What is the electron affinity of N? It is zero or negative, since the atom doesn't bind an extra electron.

The electron affinity of O is 141 kJ/mol.